{"compound": "Am2Ti2O5S2", "space_group": "I4/mmm", "method": "r2SCAN meta-GGA", "titanium electric field gradient (V_zz) [×10²¹ V/m²]": 2.50, "EFG asymmetry parameter η at the Ti site": 0.00, "unsigned quadrupole coupling constant (QCC) of Ti [MHz]": 15.0, "maximum titanium nuclear quadrupole resonance (NQR) frequency [MHz]": 3.21, "sulfur electric field gradient (V_zz) [×10²¹ V/m²]": 0.38, "EFG asymmetry parameter η at the S site": 0.00}
{"compound": "AgCuSb", "space_group": "I4/mmm", "system": "(001)-oriented surface, 12.6-Å-thick slab", "method": "BEEF-vdW", "remark": "doubtful: it includes the strain energy of another functional's geometry", "E_surf [J/m^2]": 0.43}
{"compound": "Y2MgZrN", "space_group": "P4/mmm", "method": "r2SCAN meta-GGA", "interband contribution to ε_2 at 3 eV": 11, "interband contribution to ε_2 at 5 eV": 4.8}
{"compound": "BaAg2SiSe3S", "space_group": "Cm", "method": "r²SCAN+rVV10", "atomic volume [Å^3/atom]": 24.9}
{"compound": "Sr2Bi3", "space_group": "Pnna", "method": "HSE06+SOC", "undoped thermopower S at 300 K with relaxation time inversely proportional to the DOS [μV K⁻¹]": -5, "undoped thermopower S at 600 K with relaxation time inversely proportional to the DOS [μV K⁻¹]": -6, "undoped thermopower S at 900 K with relaxation time inversely proportional to the DOS [μV K⁻¹]": -11}
{"compound": "HfNiP2", "space_group": "P4/nmm", "method": "r2SCAN meta-GGA", "interband contribution to ε_2 at 0.5 eV": 58, "interband contribution to ε_2 at 0.75 eV": 51, "interband contribution to ε_2 at 1 eV": 46, "interband contribution to ε_2 at 1.25 eV": 36, "interband contribution to ε_2 at 1.5 eV": 30, "interband contribution to ε_2 at 2 eV": 19}
{"compound": "KSbSe2", "space_group": "P-1", "method": "r²SCAN+rVV10", "C24 [GPa]": 0.3, "C25 [GPa]": -0.4, "C26 [GPa]": 0.3, "C34 [GPa]": -7.6, "C35 [GPa]": 0.8, "C36 [GPa]": -0.8}
{"compound": "Zr5Ru6Ga", "space_group": "Immm", "method": "r2SCAN meta-GGA", "wavelength of the dip in reflectivity [nm]": 500, "reflectivity at the dip [%]": 49}
{"compound": "SrZnCo2F8", "space_group": "P2/m", "method": "r²SCAN+U", "splitting between the top valence band and the next same-spin band [eV]": 0.00}
{"compound": "ordered Cd0.5Zn0.5Se", "space_group": "P4/mmm", "method": "DFT (PBEsol)", "atomic volume [Å^3/atom]": 20.5}
{"compound": "delafossite CuInO2", "space_group": "R-3m", "method": "AM05", "atomic volume [Å^3/atom]": 13.7, "measured": "volume 13.60 Å³/atom (diffraction)"}
{"compound": "Zn3In", "space_group": "Cmcm", "method": "r2SCAN meta-GGA", "enthalpy of formation [eV/atom]": 0.07}
{"compound": "CaScHfIr2", "space_group": "I-4m2", "method": "r2SCAN meta-GGA", "unscreened Drude plasma energy [eV]": 3.91, "lowest of the three principal unscreened plasma energies [eV]": 3.15, "lowest plasmon energy [eV]": 13.48, "solar absorptance of an opaque sample [%]": 50, "fraction of daylight transmitted by a 10-nm-thick film [%]": 27, "spectral width of the hyperbolic regime [eV]": 0.00}
{"compound": "TiNb3O6", "space_group": "R-3", "system": "at 300 K", "method": "r²SCAN+U", "κ_L,a [W/m-K]": 12, "lattice thermal conductivity along the b axis [W/m-K]": 12, "c-axis phonon thermal conductivity k_ph [W/m-K]": 14}
{"compound": "CsTaWN4", "space_group": "R-3m", "method": "HSE06 hybrid DFT", "computed band gap [eV]": 2.86}
{"compound": "Mg2Ru2Ga", "space_group": "P4/mbm", "method": "r2SCAN meta-GGA", "perceptual lightness L*": 80, "a*": -1, "CIELAB b* (+ yellow, − blue)": 12, "CIELAB chroma": 12}
{"compound": "MgNi4Ag", "space_group": "F-43m", "method": "r2SCAN meta-GGA", "magnesium electric field gradient (V_zz) [×10²¹ V/m²]": 0.00, "nickel electric field gradient (V_zz) [×10²¹ V/m²]": 0.65, "EFG asymmetry parameter η at the Ni site": 0.00, "unsigned quadrupole coupling constant (QCC) of Ni [MHz]": 2.56, "maximum nickel nuclear quadrupole resonance (NQR) frequency [MHz]": 1.28, "silver electric field gradient (V_zz) [×10²¹ V/m²]": 0.00}
{"compound": "C4H7I2NS2", "space_group": "Cc", "method": "r²SCAN+rVV10", "Bader volume averaged over C sites [Å3]": 8.8, "Bader volume averaged over H sites [Å3]": 6.1, "Bader volume averaged over N sites [Å3]": 10.5, "Bader volume averaged over S sites [Å3]": 27.4, "Bader volume averaged over I sites [Å3]": 45.8}
{"compound": "La2Pd2Pt5Sb", "space_group": "P4/mbm", "method": "r2SCAN meta-GGA", "shortest Pd–Pt bond length [Å]": 2.69, "shortest La–Pd bond length [Å]": 2.74, "shortest Pt–Sb bond length [Å]": 2.91}
{"compound": "KAgPb2I6", "space_group": "R3", "method": "r²SCAN+rVV10", "Bader volume averaged over K sites [Å3]": 21.9, "Bader volume averaged over Ag sites [Å3]": 21.4, "Bader volume averaged over Pb sites [Å3]": 27.3, "Bader volume averaged over I sites [Å3]": 51.0}
{"compound": "Mo0.238Cr0.762Si2", "space_group": "P6222", "system": "random alloy", "method": "r2SCAN meta-GGA", "enthalpy of formation [eV/atom]": -0.28}
{"compound": "Sr4In3Si", "space_group": "Pmm2", "method": "r2SCAN meta-GGA", "Bader volume averaged over Sr sites [Å3]": 23.2, "Bader volume averaged over In sites [Å3]": 45.7, "Bader volume averaged over Si sites [Å3]": 42.6}
{"compound": "CoNi2Cu", "space_group": "R-3m", "method": "r2SCAN meta-GGA", "magnetisation μ_0M [T]": 0.86, "degree of spin polarisation at the Fermi energy [%]": -65}
{"compound": "calcium uranate (CaUO4)", "space_group": "Pca21", "method": "r2SCAN meta-GGA", "atomic volume [Å^3/atom]": 14.3}